Calculated properties

hybrid DFT (HSE06) gives germanium at the gallium position in Ga1 O4 V1 [Cmcm] (1 out of 6) a theoretical maximum gap around the Fermi energy of 3.345 eV, a theoretical occupied-unoccupied gap of 0.648 eV, a net spin magnetic moment per cell of 1 Bohr magnetons and a maximum site-projected spin moment of 0.426 Bohr magnetons. evGW@r2SCAN gives stannite-type Cu$_2$CoGeS$_4$ (remark: not the ground state) a theoretical maximum gap around the Fermi energy of 0.293 eV and a theoretical occupied-unoccupied gap of 0.293 eV. DFT-PBEsol gives lutetium at the calcium position in Ca1 Hf1 O5 Si1 [C2/c] (25% Lu doping) a theoretical maximum gap around the Fermi energy of 4.637 eV and a theoretical occupied-unoccupied gap of 0.000 eV. HSE06+SOC predicts that Br4 Cl2 Pd1 Rb2 [I4/mmm] has a theoretical maximum gap around the Fermi energy of 1.387 eV and a theoretical occupied-unoccupied gap of 1.387 eV. HSEsol predicts that a sheet of Hf2S3Se has a theoretical maximum gap around the Fermi energy of 1.758 eV and a theoretical occupied-unoccupied gap of 1.758 eV. rVV10 predicts that bromine at the selenium position (site 3 of 3) in S7 Se3 W5 [Cm] (1 out of 9) has a theoretical maximum gap around the Fermi energy of 0.801 eV and a theoretical occupied-unoccupied gap of 0.000 eV. In experiments on WS1.4Se0.6 (alloy, P63/mmc), the optical gap is 1.81 eV (1 layer, micro-photoluminescence peak). hybrid DFT (HSE06) predicts that bismuth at the mercury position in Ag1 Hg2 S4 Tl1 [I$\bar{4}$2m] (25% Bi doping) has a theoretical maximum gap around the Fermi energy of 0.661 eV and a theoretical occupied-unoccupied gap of 0.000 eV. HLE16 gives sulfur at the selenium position (site 4 of 5) in Cd8 Se7 Te1 [Pm] (1 out of 14) a theoretical maximum gap around the Fermi energy of 1.804 eV and a theoretical occupied-unoccupied gap of 1.804 eV.